Experimental results

In the laboratory, MnCl2 (scacchite, R-3m, hexagonal axes, Z = 3, 298 K, X-ray diffraction) shows a unit cell volume of 209.8 Å³.

In the laboratory, VPH6NO6 (P21, 30 atoms per cell, 298 K, diffraction) shows a unit cell volume of 281.5 Å³.

According to lab measurements, Th2Zn17 (Th2Zn17 type, R-3m, Z = 3, hexagonal axes) has a unit cell volume of 932.1 Å³.

In the laboratory, In2S3 (P-3m1, P-3m1, Z = 1) shows a unit cell volume of 113 Å³.

In the laboratory, KZn4P3 (R-3m, hexagonal axes, 24 atoms per cell, 200 K, diffraction) shows a unit cell volume of 484.5 Å³.

According to lab measurements, NiSb2 (Pnnm, 6 atoms per cell) has a unit cell volume of 124.9 Å³.

According to lab measurements, La3Cu4P4O2 (I4/mmm, 26 atoms per cell) has a unit cell volume of 435.3 Å³.

According to lab measurements, U2Ni2In (Mo2FeB2 type, P4/mbm, Z = 2, powder, X-ray diffraction) has a unit cell volume of 195.3 Å³.

According to lab measurements, CsSi3HO7 (P212121, Z = 4, diffraction) has a unit cell volume of 714.8 Å³.

In the laboratory, Ca2Nb2O6F (Fd-3m, 88 atoms per cell, diffraction) shows a unit cell volume of 1139 Å³.

According to lab measurements, Na5CuSO2 (P4/mmm, 9 atoms per cell, diffraction) has a unit cell volume of 169.6 Å³.

In the laboratory, SrMo6S8 (R-3, hexagonal axes, 45 atoms per cell, diffraction) shows a unit cell volume of 847.7 Å³.

According to lab measurements, CuAlO2 (R-3m, hexagonal axes, Z = 3, powder X-ray diffraction) has a unit cell volume of 120.3 Å³.

According to lab measurements, La5Bi3Br (P63/mcm, Z = 2) has a unit cell volume of 558.5 Å³.

In the laboratory, La3AuSnS7 (P63, 24 atoms per cell, single crystal, 100 K, single-crystal X-ray diffraction) shows a unit cell volume of 563.7 Å³.

In the laboratory, UNiSi2 (orthorhombic, CeNiSi2-type, Cmcm, Z = 4, powder XRD) shows a unit cell volume of 258.8 Å³.

In the laboratory, SrTl (cP2, Pm-3m, 2 atoms per cell) shows a unit cell volume of 65.45 Å³.

According to lab measurements, Tb4PtGa12 (Im-3m, Z = 2) has a unit cell volume of 632.7 Å³.

In the laboratory, HgS (zinc blende, F-43m, Z = 4) shows a unit cell volume of 202.5 Å³.

In the laboratory, YCl3 (C2/m, 16 atoms per cell, diffraction) shows a unit cell volume of 496.8 Å³.

In the laboratory, Ca2ZnSi2O7 (melilite type, tetragonal, P-421m, 24 atoms per cell) shows a unit cell volume of 310.3 Å³.

In the laboratory, TlYTe2 (α-NaFeO2 type, R-3m, hexagonal axes, 12 atoms per cell) shows a unit cell volume of 420.8 Å³.

According to lab measurements, CsGdCdSe3 (Cmcm, Z = 4, 153 K, diffraction) has a unit cell volume of 755.6 Å³.

According to lab measurements, PdSb (NiAs type, P63/mmc, 4 atoms per cell, composition may deviate from nominal) has a unit cell volume of 80.05 Å³.